Crystal; Space group; Case; Method; Remark; Result; expt.
Ba3AsBr3; Pm-3m; -; PET-OMat-S (machine-learned potential); -; lowest ω_opt(Γ) (< 0 if imaginary) 32.71 1/cm; -
C7H7AgO3S; P21/c; -; r2SCAN+rVV10 shifted to the HSE06 gap; -; "long-wavelength refractive index 1.77; ε_inf 3.12; real part of the complex refractive index at 589 nm 1.80; Δn(λ → ∞) 0.205; refractive-index anisotropy at 589 nm 0.229; Abbe number 33"; -
WCr; Cmmm; -; r²SCAN; -; "largest local moment 1.92 Bohr magnetons; magnetization 0.00 T; magnitude of the spin polarisation of the Fermi-level density of states 0.00 %; energy change from FM to the most stable non-FM ordering -158 meV per magnetic atom"; -
HgRhF6; R-3; -; r²SCAN; -; "number of 5d electrons per mercury atom in filled states 9.9; mercury 5d band centre (filled states only, valence band top at zero) -4.69 eV; number of 4d electrons per rhodium atom in filled states 6.6; rhodium 4d band centre (filled states only, valence band top at zero) -3.31 eV; number of 2p electrons per fluorine atom in filled states 5.6; fluorine 2p band centre (filled states only, valence band top at zero) -3.83 eV"; -
CuMn2CrO6; P1; -; r2SCAN+U; -; formation energy from the elements -1.78 eV/atom; -
SrRhAgP; P4/nmm; -; r²SCAN; -; "first-neighbor distance r(Rh–P) 2.36 Å; dNN(Ag–Ag) 2.76 Å; first-neighbor distance r(Sr–P) 3.14 Å"; -
non-crystalline Ba–Zn–Si–O (20.2 at.% Ba, 14.3 at.% Zn, 10.3 at.% Si and 55.2 at.% O); -; -; r2SCAN+rVV10; a learned potential made the glass; "amorphous limit of thermal conductivity (Cahill–Pohl) at 300 K 0.65 W m⁻¹ K⁻¹; high-temperature amorphous limit of thermal conductivity (Cahill–Pohl) 0.69 W m⁻¹ K⁻¹; P-wave velocity VP 4.07 km/s; transverse acoustic velocity 1.99 km/s"; -
SrMgH4; Cmc21; -; DD-RSH-CAM with spin-orbit coupling; -; theoretical energy gap 4.72 eV; -
ordered Cd0.75Zn0.25S0.75Te0.25; Pm; +1% biaxial (010) strain at constant perpendicular cell length; Stillinger-Weber (force field); -; "strain energy 2.334 meV per atom; direction-averaged in-plane stress σip (positive for tension) 1.437 GPa"; -
GeAsSe; C2/m; antimony substitutional on selenium, at the allowed chemical potentials that minimize its formation energy; r2SCAN+rVV10 with HSE06 band edges; -; "formation energy at the VBM for charge state +1 0.32 eV; formation energy at the VBM for charge state 0 0.83 eV; formation energy at the VBM for charge state -1 2.26 eV"; -
carborundum; I212121; at 15 GPa; r²SCAN; -; theoretical energy gap 0.00 eV; SiC (6H, P63mc) at ambient pressure: band gap = 3.02 eV (indirect)
AgGaSSe; I212121; -; GW (G0W0 from r2SCAN); -; theoretical lowest direct bandgap 1.886 eV; AgGaSSe (alloy, I-42d): band gap = 2.33 eV (nanostructure, UV-vis absorption edge extrapolation)
Hf2Ti2C3; C2/m; (201) facet, Ti termination above C; r²SCAN; -; scalar surface stress ½ Tr f (positive if tensile) 1.9 N/m; -
calcite-type gallium orthoborate; R-3c; hole transport; r2SCAN + spin-orbit coupling; -; "peak thermoelectric power factor per relaxation time at 300 K 51 ×10¹⁰ W/(m K² s); peak thermoelectric power factor per relaxation time at 600 K 71 ×10¹⁰ W/(m K² s); peak thermoelectric power factor per relaxation time at 900 K 74 ×10¹⁰ W/(m K² s)"; -
AuInSe2; R-3m; -; HSE; -; cell volume per atom 27.7 A^3/atom; -
Sc6Zr2N; C2/c; (10-1) surface; r²SCAN; -; E_surf 1.34 J m-2; -
Ag3AuSe2; R32; -; HSE; -; theoretical energy gap 0.65 eV; Ag3AuSe2 (I4132): band gap = 0.9 eV (powder, diffuse reflectance)
half-Heusler FeTiTe; -; hole transport; r2SCAN + spin-orbit coupling; The undoped crystal's own electrons and holes change the coefficient by 10 μV/K or more up to 10¹⁸ per cm³ at 900 K, and the second set's often at heavier doping and lower temperature too. Those values hang on the gap, and on giving electrons and holes the same relaxation time. r2SCAN usually makes a gap too narrow; "thermopower S with 1e+18 carriers/cm³ at 900 K 734 μV/K; thermopower S with 1e+19 carriers/cm³ at 900 K 651 μV/K; thermopower S with 1e+20 carriers/cm³ at 900 K 454 μV/K; thermopower S with 1e+21 carriers/cm³ at 900 K 261 μV/K"; -
TlCuZrTe3; P21/m; -; r2SCAN+rVV10; -; "electric field gradient (EFG) Vzz at zirconium nuclei -2.91 ×10²¹ V/m²; electric field gradient asymmetry η at the zirconium nucleus 0.02; size of the Zr NMR quadrupolar coupling CQ 12.4 MHz; Zr NQR frequency ν_NQR (highest line) 3.72 MHz"; -
Zr3Cu3Al2; P63/mcm; -; r²SCAN; -; "ε1 at 633 nm 0.71; Im(ε) at 633 nm 31"; -
lead thiohypodiphosphate; P21/c; (100) facet; r2SCAN+rVV10; -; E_surf 0.31 J m-2; -
ZrTiSi2Se2; P4mm; (001) surface, ending in Se over Ti; r²SCAN; -; workfunction 5.12 eV; -
h-yttrium manganate; P63cm; -; rev-vdW-DF2; -; spin moment per Mn atom 3.04 Bohr magnetons; ordered moment = 2.9 μB (hexagonal, for Mn, 30 K, neutron powder diffraction)
Sr2FeGaAsO3; P4/nmm; double counting: following, bands: r2scan, kelvin: 600; r2SCAN+DMFT at 600 K, paramagnetic; -; "DMFT-calculated electronic gap of the paramagnet 0.0 eV; maximum persistent local moment μ_loc (one Cartesian component, paramagnetic DMFT) 0.53 Bohr magnetons; largest equal-time local moment ⟨m_z²⟩^(1/2) from dynamical mean-field theory (DMFT) 1.90 Bohr magnetons"; -
non-crystalline SbTeSe (atomic ratio Sb:Te:Se = 5:8:87); -; -; r2SCAN+rVV10; "a learned potential made the glass; this method failed its lab check; its conductivities tend to be low"; "harmonic (Allen-Feldman) thermal conductivity at 100 K 0.125 W m⁻¹ K⁻¹; harmonic (Allen-Feldman) thermal conductivity at 150 K 0.129 W m⁻¹ K⁻¹; harmonic (Allen-Feldman) thermal conductivity at 200 K 0.131 W m⁻¹ K⁻¹; harmonic (Allen-Feldman) thermal conductivity at 250 K 0.132 W m⁻¹ K⁻¹; harmonic (Allen-Feldman) thermal conductivity at 400 K 0.133 W m⁻¹ K⁻¹; harmonic (Allen-Feldman) thermal conductivity at 500 K 0.134 W m⁻¹ K⁻¹"; -
LiV2O6H; C2/c; -; r²SCAN; -; conduction-band effective mass 3.70 m_e; -
Au4In3Ge; Pmm2; -; r²SCAN; -; ρλ along the worst axis 20.1 ×10⁻¹⁶ Ω m²; -
inverse spinel magnesium orthostannate; Imma; -; r²SCAN; -; conduction-band effective mass 0.34 m_e; -
VN (100)/cubic CdS (100) Schottky contact; -; -; r2SCAN+rVV10 with HSE06 band edges; this method failed a lab check: a barrier's change between two metals on one substrate; "n-type SBH -0.118 eV; p-type SBH 2.23 eV"; -
Ge in place of Si at the interface of PtSi(110) on Si(111); -; 1.3×10¹⁴ per cm²; r²SCAN; "an idealized interface; this method failed its lab check"; "energy on the substitutional site in the interior of Si relative to the main interface site 0.06 eV; energy at the substitutional site in the sixth Si atomic layer relative to the main interface site 0.05 eV; site energy when replacing a host atom in the third silicon atomic layer, with the main interface site taken as zero 0.03 eV; energy at the substitutional site in the second Si atomic layer relative to the main interface site 0.02 eV; energy of the substitutional solute in the first atomic layer on the Si side, relative to the primary interface site 0.00 eV; dopant energy on the Si sublattice deep inside PtSi, relative to the primary interface site 0.50 eV"; -
lithium orthoantimonate; P2/c; tungsten substitutional on antimony; r2SCAN with HSE06 band edges; -; photoluminescence linewidth at 300 K for recombination of a valence-band hole with the defect in charge state 0 0.74 eV; -
BeHg2ZnTe4; R3m; +2.4% biaxial (10-10) strain at constant perpendicular cell length; MACE-MPA-0 (machine-learned potential); -; lowest ω_opt(Γ) (< 0 if imaginary) 22.92 1/cm; -